Computed values

Formula & Space group & System & Method & Remark & Result & experimental value \\
\hline
B2 RhGa & Pm-3m & - & PBEsol+DMFT & - & Sommerfeld coefficient γ 1.632 mJ/(mol K²) & - \\
Zr$_{4}$FePd & P4/mcc, no. 124 & - & r²SCAN & - & energy above the ground-state hull 59 meV atom⁻¹; cohesive energy per atom 5.49 eV per atom; DOS at E$_{F}$ 1.10 per eV per atom; unenhanced Sommerfeld coefficient γ 15.60 mJ/(mol K²); D$_{calc}$ 7.46 g/cc & - \\
SrSc$_{4}$In$_{5}$ & P4/mmm, no. 123 & - & r²SCAN & - & energy above the ground-state hull 54 meV atom⁻¹; cohesive energy per atom 3.49 eV per atom; DOS at E$_{F}$ 0.63 per eV per atom; unenhanced Sommerfeld coefficient γ 14.9 mJ/(mol K²); D$_{calc}$ 5.76 g/cc & - \\
Sc$_{3}$Sb$_{2}$S & P$\bar{3}$m1, no. 164 & - & r2SCAN, harmonic & - & upper-to-lower edge frequency ratio of the lowest phonon band gap (r2SCAN, 1 if no gap) 1; zero-point energy (r2SCAN) 31.8 meV atom⁻¹; vibrational contribution to the entropy at 298 K using the r²SCAN functional 195.0 J/(mol K) & - \\
Mg3Co4Ga & P4/mmm & on the lattice of Mg3Rh4Ga & PBEsol+DMFT & - & Sommerfeld coefficient γ 49.952 mJ/(mol K²) & - \\
Hf$_{2}$Te & C2/m, no. 12 & - & r2SCAN, harmonic, at constant volume & - & C$_{v}$ (r2SCAN, harmonic, T = 298 K) 72.6 J/(mol K) & - \\
Ag$_{2}$SF & Imma, no. 74 & - & r²SCAN & - & energy above the ground-state hull 9 meV atom⁻¹; cohesive energy per atom 3.04 eV per atom; DOS at E$_{F}$ 0.38 per eV per atom; unenhanced Sommerfeld coefficient γ 3.60 mJ/(mol K²); D$_{calc}$ 6.81 g/cc & - \\
Ag$_{4}$Bi$_{3}$GeTe$_{8}$ & R$\bar{3}$m, no. 166 & - & r2SCAN+rVV10 & - & energy above the ground-state hull 34 meV atom⁻¹; cohesive energy per atom 2.91 eV per atom; DOS at E$_{F}$ 0.24 per eV per atom; unenhanced Sommerfeld coefficient γ 9.1 mJ/(mol K²); D$_{calc}$ 7.98 g/cc; ΔE$_{f}$ with SOC -0.104 eV per atom & - \\
A15 V$_{3}$Si & Pm$\bar{3}$n, no. 223 & - & PBEsol+DMFT & - & Sommerfeld coefficient γ 25.260 mJ/(mol K²) & Sommerfeld coefficient 52.8 mJ/(mol K²) (below a martensitic transformation at 21.2 K, by heat capacity, on a single crystal) \\
Hf$_{4}$CoGa$_{3}$ & Pmm2, no. 25 & - & r²SCAN & - & energy above the ground-state hull 71 meV atom⁻¹; cohesive energy per atom 5.32 eV per atom; DOS at E$_{F}$ 0.53 per eV per atom; unenhanced Sommerfeld coefficient γ 10.00 mJ/(mol K²); D$_{calc}$ 11.38 g/cc; ΔE$_{f}$ with SOC -0.488 eV per atom & - \\
CaMnSe$_{2}$ & R$\bar{3}$m, no. 166 & - & r²SCAN & - & phonon entropy S$_{ph}$(50 K) 16.4 J/(mol K); phonon entropy S$_{ph}$(100 K) 54.8 J/(mol K); phonon entropy S$_{ph}$(200 K) 112.4 J/(mol K); phonon entropy S$_{ph}$(298 K) 150.0 J/(mol K); phonon entropy S$_{ph}$(600 K) 218.0 J/(mol K); phonon entropy S$_{ph}$(1000 K) 268.8 J/(mol K) & - \\
DyRu2BP & Cmcm, orthorhombic & -1.5% equibiaxial strain in (001) & PBEsol+DMFT & - & Sommerfeld coefficient γ 5.200 mJ/(mol K²) & - \\
LiSmSn & P63mc & - & r²SCAN & 4f levels left out & energy above the ground-state hull 0.0 meV atom⁻¹; DOS at E$_{F}$ 0.17 per eV per atom; unenhanced Sommerfeld coefficient γ 1.20 mJ/(mol K²); D$_{calc}$ 6.27 g/cc; ΔE$_{f}$ with SOC -0.773 eV per atom & - \\
Sc2Si3 & Fdd2 & - & r²SCAN & - & energy above the ground-state hull 87 meV atom⁻¹; cohesive energy per atom 5.02 eV per atom; DOS at E$_{F}$ 0.33 per eV per atom; unenhanced Sommerfeld coefficient γ 3.90 mJ/(mol K²); D$_{calc}$ 3.50 g/cc & - \\
SnGe$_{4}$O$_{9}$ & C2, no. 5 & - & r²SCAN & - & constant-volume heat capacity at 50 K 45 J/(mol K); constant-volume heat capacity at 100 K 109 J/(mol K); constant-volume heat capacity at 200 K 200 J/(mol K); constant-volume heat capacity at 298 K 253 J/(mol K); constant-volume heat capacity at 600 K 316 J/(mol K); constant-volume heat capacity at 1000 K 336 J/(mol K) & - \\
CaMnO(SeO$_{3}$) & C2, no. 5 & - & PET-OMat, harmonic, on a structure that the potential relaxed and DFT didn't & - & MLIP ratio of the top to the bottom of the first phonon gap (1 if gapless) 1.02; zero-point vibrational energy (ZPVE) from a machine-learning interatomic potential 57.0 meV atom⁻¹; vibrational entropy at 298 K from a machine-learning potential 168.7 J/(mol K) & - \\
LaRhPdSi$_{2}$ & I$\bar{4}$m2, no. 119 & - & PBEsol+DMFT & - & Sommerfeld coefficient γ 7.785 mJ/(mol K²) & - \\
NbPt$_{2}$ & I4/mmm, no. 139 & - & PBEsol & - & entropy at 298.15 K 121.92 J/(mol K) & - \\
hexagonal tungsten bronze-type AlF$_{3}$ & - & - & r²SCAN & - & phonon entropy S$_{ph}$(50 K) 2.4 J/(mol K); phonon entropy S$_{ph}$(100 K) 12.4 J/(mol K); phonon entropy S$_{ph}$(200 K) 40.0 J/(mol K); phonon entropy S$_{ph}$(298 K) 66.0 J/(mol K); phonon entropy S$_{ph}$(600 K) 124.8 J/(mol K); phonon entropy S$_{ph}$(1000 K) 173.2 J/(mol K) & AlF3 (hexagonal, R-3c): standard entropy 66.4 J/(mol K) (298 K) \\
YSnBi$_{2}$ & P4/mmm, no. 123 & - & r2SCAN+rVV10 & - & energy above the ground-state hull 147 meV atom⁻¹; cohesive energy per atom 3.65 eV per atom; DOS at E$_{F}$ 0.49 per eV per atom; unenhanced Sommerfeld coefficient γ 4.60 mJ/(mol K²); D$_{calc}$ 9.02 g/cc; ΔE$_{f}$ with SOC -0.403 eV per atom & - \\
LaNi$_{2}$Cu & R3m, no. 160 & - & r²SCAN & - & energy above the ground-state hull 55 meV atom⁻¹; cohesive energy per atom 4.47 eV per atom; DOS at E$_{F}$ 0.70 per eV per atom; unenhanced Sommerfeld coefficient γ 6.64 mJ/(mol K²); D$_{calc}$ 7.58 g/cc & - \\
Mg$_{4}$CdS$_{5}$ & I$\bar{4}$m2, no. 119 & - & r²SCAN & - & constant-volume heat capacity at 50 K 50 J/(mol K); constant-volume heat capacity at 100 K 115 J/(mol K); constant-volume heat capacity at 200 K 193 J/(mol K); constant-volume heat capacity at 298 K 221 J/(mol K); constant-volume heat capacity at 600 K 242 J/(mol K); constant-volume heat capacity at 1000 K 247 J/(mol K) & - \\
WCo$_{5}$ & Pm, no. 6 & - & PBEsol+DMFT & - & Sommerfeld coefficient γ 49.950 mJ/(mol K²) & - \\
Heusler Co$_{2}$MnSb & Fm$\bar{3}$m, no. 225 & - & r²SCAN & - & phonon entropy S$_{ph}$(50 K) 6.0 J/(mol K); phonon entropy S$_{ph}$(100 K) 30.4 J/(mol K); phonon entropy S$_{ph}$(200 K) 80.0 J/(mol K); phonon entropy S$_{ph}$(298 K) 115.6 J/(mol K); phonon entropy S$_{ph}$(600 K) 182.4 J/(mol K); phonon entropy S$_{ph}$(1000 K) 232.8 J/(mol K) & - \\